Computed values

Crystal	Space group	System	Method	Remark	Theoretical band-gap energy [eV]	observed
monoclinic ordered AgAlSe1.5Te0.5	No. 5	(001) in-plane biaxial strain of -2%	HSE	-	2.26	-
triclinic Cu2HgSnSe2Te2	No. 1	-	DFT-LDA	-	0.00	-
orthorhombic ordered AlGe0.75Si0.25SbO6	No. 25	-	HSE	-	4.00	-
β-gallia	No. 12	-	HSE	-	4.18	band gap 4.8 eV (β, 298 K)
tetragonal Tl2HgSiTe4	No. 121	-	HSE	-	1.22	-
WMoO6	I212121	-	HSE	-	3.69	-
orthorhombic germanium monotelluride	No. 62	-	r2SCAN+rVV10	-	0.33	GeTe (distorted rock salt, R3m): band gap 0.6 eV
trigonal rubidium potassium technetium fluoride RbKTcF6	No. 163	-	HSE	-	4.44	-
orthorhombic indium tungstate	No. 60	(001) in-plane biaxial strain of +3%	HSE	-	6.00	-
orthorhombic FeCoNiIr intermetallic	No. 47	-	HSE	-	0.00	-
monoclinic strontium calcium plutonium oxide Sr2CaPuO6	No. 14	-	HSE	-	2.69	-
orthorhombic TiRh5 intermetallic	No. 65	-2% strain applied along the [001] axis	HSE	-	0.00	-
Mg3InGe8	R-3m	-	HISS	-	0.00	-
monoclinic Li2CdGeSe2Te2	No. 5	-	GGA-PBEsol	-	1.05	-
Zn2InGa2	P4/mbm	-	r²SCAN	-	0.00	-
hexagonal C4H12ClP	No. 186	-	HSE	-	6.22	-
scheelite-type barium tungstate	-	with r2SCAN cell and atomic positions	DD-RSH-CAM with spin-orbit coupling	-	8.22	-
orthorhombic zinc scandium chromium sulfide ZnScCrS4	No. 74	-	HSE	-	2.03	-
tetragonal caesium niobate	No. 99	-	HSE	-	3.06	-
orthorhombic Y4Pt3Ga intermetallic	No. 25	(001) in-plane biaxial strain of -1%	DFT-LDA	-	0.00	-
monoclinic barium nickel phosphide Ba3Ni2P4	No. 12	-	HSE	-	0.00	-
orthorhombic lithium barium lanthanum sulfide LiBaLaS3	No. 62	-	HSE	-	2.73	-
BeSeO4	P3121	-	DD-RSH-CAM with spin-orbit coupling	-	9.07	-
rhombohedral KScTeSe	No. 160	-	HSE	-	1.63	-
orthorhombic AgAlTeS	No. 24	-	TASK	-	2.34	-
tetragonal Cs2MoOBr5	No. 107	(100) facet, 15.0 Å thick layer	DFT-LDA	-	0.29	-
monoclinic mercury cadmium sulfide Hg2CdS3	No. 9	-	evGW0	-	0.92	-
TiIr2	Immm	-	r²SCAN	-	0.00	-
LuMn0.5V0.5O3	No. 62	random alloy	HSE	-	1.48	-
tetragonal yttrium nickel sulfide Y5NiS4	No. 87	-	DFT-LDA	-	0.00	-
orthorhombic antimony sulfobromide	No. 62	-	B3LYP	it relaxed far from the starting structure	2.74	band gap 2.22 eV (SbSI type)
Y3In3WO12	No. 148	random alloy	HSE	-	4.17	-